Computed values

orthorhombic Pt2B [Pnnm, #58], at 4 GPa / DFT (LDA) / calculated energy band gap: 0.00 eV
cubic Nb2VMo(110) slab [Fm-3m, #225], 6.7 Å slab / DFT-HSE06 / calculated energy band gap: 0.00 eV
rhombohedral Ag3SeO3F3 [R3, #146] / DFT-HSE06 / calculated energy band gap: 0.00 eV
orthorhombic Ba6Gd2Te3O18 [Immm, #71] / DFT-HSE06 / calculated energy band gap: 5.19 eV
orthorhombic Ti3VCN [Amm2, #38] / PBEsol+DMFT / calculated energy band gap: 0.00 eV
rhombohedral CdGaSbSe [R3m, #160], keeping the CdGaSbS lattice / DFT (LDA) / calculated energy band gap: 0.37 eV
orthorhombic SrIn2O4 (strontium indium oxide) [Pnma, #62], start: r²SCAN / GW (G₀W₀@r2SCAN) / calculated energy band gap: 3.87 eV [observed: band gap = 3.6 eV (tunnel structure)]
monoclinic La2Ti2SiO9 [C2/m, #12] / an optimally tuned hybrid with spin-orbit coupling / calculated energy band gap: 4.75 eV
rhombohedral BaCu2Si [R-3m, #166] / DFT (LDA) / calculated energy band gap: 0.00 eV
orthorhombic Ti6NbAl5 [Cmmm, #65], biaxial ε∥ = +0.8%, (010) plane / DFT-r2SCAN / calculated energy band gap: 0.00 eV
cubic LiTiPdGa [F-43m, #216] / DFT-HSE06 / calculated energy band gap: 1.14 eV
monoclinic dibarium magnesium disilicate / r2SCAN+rVV10 / calculated energy band gap: 5.19 eV [observed: Ba2MgSi2O7 (phase not stated): band gap = 7.44 eV (approximate, host of Eu-doped phosphor, photoluminescence excitation)]
TiCoGe2Si2 [R3m] / r2SCAN+rVV10 / calculated energy band gap: 0.00 eV
triclinic ordered PtI0.5Br1.5 [P1, #1], biaxial ε∥ = -1%, (001) plane / DD-RSH-CAM / calculated energy band gap: 2.88 eV
cubic RaS (radium sulphide) [Fm-3m, #225] / DFT-HSE06 / calculated energy band gap: 3.31 eV
tetragonal Na2LiBe2F7 [P-42_1m, #113] / DFT-HSE06 / calculated energy band gap: 9.53 eV
cubic Sr3Al2F12 [Ia-3d, #230] / DFT-r2SCAN / calculated energy band gap: 8.10 eV
orthorhombic Ga5As3Te3 [Pmm2, #25], start: HSE06 / GW (G₀W₀@HSE06) / calculated energy band gap: 0.66 eV
rock-salt potassium bromide, ε_[111] = +3%, uniaxial / DFT-r2SCAN / calculated energy band gap: 5.03 eV [observed: unstrained KBr (rock-salt, Fm-3m): band gap = 7.5 eV (approximate)]
orthorhombic Be4SiN4 [Pmma, #51] / DFT-r2SCAN / calculated energy band gap: 3.58 eV
C4H4GaI3N2 [P-1], -0.8% biaxial strain in the (001) plane / HSE12s+SOC / calculated energy band gap: 3.18 eV
monoclinic InSbTe3 [P2_1/m, #11] / DFT-HSE06 / calculated energy band gap: 0.00 eV
orthorhombic C2H6Se2 [Fdd2, #43] / evGW0 / calculated energy band gap: 4.74 eV
orthorhombic ordered Mg0.5Zn0.5Te [Pmn2_1, #31], ε_[100] = +1%, uniaxial / DFT-HSE06 / calculated energy band gap: 2.57 eV
θ-aluminium oxide / DFT-r2SCAN / calculated energy band gap: 5.55 eV [observed: band gap = 7.4 eV (θ)]
rhombohedral CsPb2Po(CO3)F [R3m, #160] / HSEsol / calculated energy band gap: 2.16 eV
tetragonal ZrGeO4 (zirconium orthogermanate) [I-4m2, #119] / DFT-HSE06 / calculated energy band gap: 4.87 eV
monoclinic Rb3PaNp2Te6 [C2/m, #12] / DFT-HSE06 / calculated energy band gap: 0.00 eV
Ruddlesden–Popper Sr3Ti2O7 [I4/mmm], on the r2SCAN structure / DFT-HSE06 / calculated energy band gap: 3.44 eV [observed: band gap = 3.44 eV (powder, 295 K, diffuse reflectance)]
ZnCl2 [I-42d] / DFT-HSE06 / calculated energy band gap: 5.59 eV
trigonal Na2LiRhH6 [P-3m1, #164] / DFT-HSE06 / calculated energy band gap: 3.95 eV
monoclinic ordered LiSn0.5Si0.5S2 [Cm, #8] / DFT-HSE06 / calculated energy band gap: 2.84 eV